Computed values

crystal & space group & case & method & remark & result & observed \\
\hline
HfPt4Zn2In & P4/mmm, No. 123 & - & r²SCAN & - & interband imaginary permittivity ε″ at 0.5 eV 30; interband imaginary permittivity ε″ at 0.75 eV 27; interband imaginary permittivity ε″ at 1 eV 23; interband imaginary permittivity ε″ at 1.25 eV 15; interband imaginary permittivity ε″ at 1.5 eV 17; interband imaginary permittivity ε″ at 2 eV 17 & - \\
Pd2CrO6 & P-1, No. 2 & - & r2SCAN+rVV10 & - & conduction-band mass along the layers 3.1 m_0; electron density-of-states effective mass 4.8 m_0; effective density of states at the conduction band edge at 300 K 2.6e+20 per cm³; splitting between the lowest CB and the next like-spin CB 1.32 eV; energy of the opposite-spin conduction band minimum above the CBM 1.09 eV; hole mass 2.6 m_0 & - \\
KNiRhS3 & P21/m, No. 11 & - & HSE & - & calculated electronic band gap 1.71 eV & - \\
Ca2Zn5Ge & Cmcm, No. 63 & - & r²SCAN & - & ΔEf -0.37 eV atom⁻¹ & - \\
NdMn4Al8 & I4/mmm, No. 139 & - & r²SCAN & - & ΔEf -0.35 eV atom⁻¹ & - \\
ordered In0.75Al0.25As0.75Sb0.25 & Pmm2, No. 25 & at 2 GPa & CHGNet 0.3.0 (machine-learned potential) & doubtful: it relaxed to a cell whose proportions differ from the given one's by over 8% & mean atomic volume 27.8 Å³ per atom & - \\
sillenite Bi12TiO20 & - & - & r²SCAN & - & frequency of the most intense IR-active phonon 305 1/cm; intensity of the strongest infrared line 6936 km/mol; total IR intensity 35135 km/mol; highest infrared-active longitudinal optical mode frequency 688 1/cm & - \\
Ca3Dy2UN6 & C2/m, No. 12 & - & r²SCAN & - & electron occupation of the 2p subshell per nitrogen atom 4.2; occupied N 2p band center relative to the valence band maximum -1.32 eV & - \\
a-SiN0.299 (2.655 g/cc) & - & - & r2SCAN with HSE06's shift & a learned potential made the glass; this method failed a lab check: refractive index & n at 633 nm 3.638 & - \\
TlAgTe3 & C2/c, No. 15 & - & r2SCAN+rVV10 & - & E_above_hull 52 meV/atom; cohesive energy of the solid 2.70 eV atom⁻¹; theoretical density 7.23 g cm⁻³; formation energy E_f calculated with spin–orbit coupling (SOC) -0.068 eV atom⁻¹ & - \\
ScRh4CuIn2 & P4/mmm, No. 123 & - & r²SCAN & - & bulk modulus K 175 GPa & - \\
ordered CuAlSTe0.5Se0.5 & P1, No. 1 & - & GGA-PBEsol & doubtful & mean clamped-ion dielectric constant 8.254; n_avg (long-wavelength limit, mean over directions) 2.873 & - \\
Be5O5H & Cm, No. 8 & - & r²SCAN & - & mean atomic volume 7.1 Å³ per atom & - \\
NaCl-type lithium hydride & - & - & r2SCAN+rVV10 & - & bulk modulus K 37 GPa & bulk modulus = 33.7 GPa \\
silver indium telluride & Pna21, No. 33 & - & r2SCAN+rVV10 shifted to the HSE06 gap & - & calculated E_onset − Eg 0.09 eV; E_onset (direct absorption, α = 10/μm) 2.28 eV; optical absorption coefficient for vertical transitions at a wavelength of 589 nm 7.8 per μm; maximum theoretical PV efficiency for a 0.5-micrometer-thick absorber (direct absorption only) 29.9 % & - \\
CuFeSe2 & P-42m & - & r²SCAN & - & me* 3.10 m_0 & - \\